Task: estimate the r2SCAN+SOC result for orthorhombic Zn₂Ni₆Mn (Fmmm).
Answer: spin magnetization 0.75 T

Q: What does r2SCAN meta-GGA give for Cd2(OH)3Cl (Pnma)?
A: The formation energy per atom is -1.22 eV atom⁻¹.

Q: What does LAK give for B1 CaS?
A: The lattice constant a is 5.719 Å.
When it is measured, a = 5.68 Å (cF8).

Q: What does Boltzmann equation in r2SCAN, with Mg's mass set to 195.1 give for monoclinic Au₂PtMgO₄ (P2/m) (temperature: 300, grain: 20, mass of: Mg, mass: 195.1)?
A: The mean phonon thermal conductivity κph for 20 nm grains at 300 K from the Boltzmann transport equation with r2SCAN force constants and an altered mass for one atomic species is 5.21 W/m·K.

Q: What does HSE06+D3 give for CrB-type PtHf?
A: The formation energy per atom is -1.25 eV atom⁻¹.
Experimentally, it has a formation enthalpy of -226 kJ/mol, or -1.171 eV/atom (experimental value quoted from Gachon et al.).

Q: What does r2SCAN meta-GGA give for the (100) facet of cubic ThRa₆O₈ (Fm3̄m)?
A: The surface energy per unit area is 0.43 J/m².

Q: What does r2SCAN+rVV10 give for I4/mcm Hf2Si(211) on F-43m GaN(110) (remark: this method failed a lab check: work of separation)?
A: The interface separation energy is 2.77 J/m².

Task: estimate the r2SCAN meta-GGA result for orthorhombic SnZn₂Sc₃ (Cmmm).
Answer: 400–700 nm absorption cross section per volume of a sphere in water in the small-particle limit 15 μm²/μm³ and 700–1350 nm absorption cross section per volume of a sphere in water in the small-particle limit 4.0 μm²/μm³

Task: estimate the r2SCAN+SOC result for rhombohedral TlNaO₂ (R3̄m) (remark: The undoped crystal's own electrons and holes change the coefficient by 10 μV/K or more up to 10¹⁹ per cm³ at 900 K, and the second set's often at heavier doping and lower temperature too. Those values hang on the gap, and on giving electrons and holes the same relaxation time. r2SCAN usually makes a gap too narrow. HSE06 gives these bands a gap of 1.80 eV).
Answer: σ/τ (undoped, 600 K) 0.00053 ×10¹⁸ per Ω m s and σ/τ (undoped, 900 K) 0.030 ×10¹⁸ per Ω m s

Q: What does r2SCAN meta-GGA give for tetragonal InCrHf₂ (P4/mmm)?
A: The EFG tensor eigenvalue Vzz for Hf is 6.46 ×10²¹ V/m², the asymmetry parameter of the electric field gradient at Hf is 0.00, the magnitude of e²qQ/h at the Hf site is 526 MHz, the max. NQR freq. (Hf) is 113 MHz, the EFG tensor eigenvalue Vzz for Cr is 5.41 ×10²¹ V/m² and the asymmetry parameter of the electric field gradient at Cr is 0.00.

Task: estimate the r2SCAN meta-GGA result for NaCuAsO4 (P21/c).
Answer: incompressibility 88 GPa

Q: What does r2SCAN+rVV10 give for TeSe (Pmmn)?
A: The free-carrier plasma energy without interband screening is 2.37 eV, the smallest principal Drude plasma energy ħω_p is 0.46 eV, the lowest plasmon frequency is 5.58 eV, the percentage of solar radiation absorbed by an opaque slab is 56 % and the width of the hyperbolic region is 1.21 eV.